Computed values

In experiments on TiCd (P4/nmm), the volume is 18.88 Å³/atom (diffraction). According to r2SCAN, intermetallic TiCd (space group P4/nmm) has an atomic volume of 19 Å^3/atom. According to AM05, intermetallic Pd₃Cu₃Sn₂ (space group P6̄m2) has an atomic volume of 15 Å^3/atom. According to r2SCAN+D4, H₄SeO₃Cl₂ (space group P1) has an atomic volume of 16 Å^3/atom. According to HSE06, PtSi4P2 (space group Cm) has an atomic volume of 17 Å^3/atom. At the r2SCAN level, FeSi (space group I-4m2) shows an atomic volume of 13 Å^3/atom. At the r2SCAN level, A15 Mo3Al (space group Pm-3n) shows an atomic volume of 15 Å^3/atom. In experiments on SrS (Fm-3m), the volume is 27.27 Å³/atom (diffraction). At the PBEsol level, NaCl-type strontium sulfide shows an atomic volume of 27 Å^3/atom. Experiment gives unstrained Ta2O5 (Pmmm) a volume of 12.73 Å³/atom (diffraction). At the PET-OMat-S+D3(BJ) (machine-learned potential) level, Ta2O5 (space group Pmm2) (+2.4% biaxial strain in the (001) plane) shows an atomic volume of 13 Å^3/atom. Experiment gives unstrained CaMoO4 (I41/a) a volume of 12.99 Å³/atom (298 K, diffraction). At the r2SCAN level, scheelite-type CaMoO4 (space group I41/a) (-1.5% biaxial strain in the (001) plane) shows an atomic volume of 13 Å^3/atom. At the r2SCAN level, RbGaSe2 (space group I4/mcm) shows an atomic volume of 28 Å^3/atom. According to optB86b-vdW, RbSbO3 (space group R-3) has an atomic volume of 17 Å^3/atom. When LiAuI4 (P21/c) is measured, the volume is 33.09 Å³/atom (diffraction). According to optB86b-vdW, LiAuI₄ (lithium gold iodide) (space group P2₁/c) has an atomic volume of 33 Å^3/atom. In the lab, ZrSiS (P4/nmm) shows a volume of 16.86 Å³/atom (diffraction). At the PET-OMAD-S (machine-learned potential) level, ZrSiS (space group P4/nmm) shows an atomic volume of 17 Å^3/atom. At the PBE level, NaCuCl₂ (sodium copper chloride) (space group I4̄2d) shows an atomic volume of 25 Å^3/atom. At the r2SCAN level, NaCdIr₂O₆ (sodium cadmium iridium oxide) (space group C2/m) shows an atomic volume of 14 Å^3/atom. Experimentally, Rb2CO3 (P21/c) has a volume of 17.98 Å³/atom (diffraction). According to r2SCAN, rubidium carbonate (space group P6₃/mmc) has an atomic volume of 18 Å^3/atom. At the r2SCAN+U+rVV10 level, Cs2CdVBr6 (space group Fm-3m) shows an atomic volume of 32 Å^3/atom. At the HSE06 level, Ca₃PbS₄ (calcium lead sulfide) (space group R3̄m) shows an atomic volume of 24 Å^3/atom. At the r2SCAN level, intermetallic NbCo₂Rh₅ (space group P4/mmm) shows an atomic volume of 14 Å^3/atom. When Ca3Rh8B6 (Fmmm) is measured, the volume is 13.37 Å³/atom (diffraction). At the r2SCAN level, Ca₃Rh₈B₆ (calcium rhodium boride) (space group Fmmm) shows an atomic volume of 13 Å^3/atom. Measurements on unstrained BaS (Fm-3m) find a volume of 32.58 Å³/atom (diffraction). According to r2SCAN, rock-salt BaS (space group Fm-3m) (-1.5% biaxial strain in the (111) plane) has an atomic volume of 33 Å^3/atom. According to r2SCAN+rVV10, CoFe₂Se₄ (cobalt iron selenide) (space group I4̄) has an atomic volume of 23 Å^3/atom. At the r2SCAN+SOC level, WSiAs (space group P4/nmm) shows an atomic volume of 15 Å^3/atom. In experiments on TiO(SO4) (Pnma), the volume is 12.95 Å³/atom (298 K, diffraction). At the r2SCAN level, titanyl sulfate (space group Cc) shows an atomic volume of 12 Å^3/atom.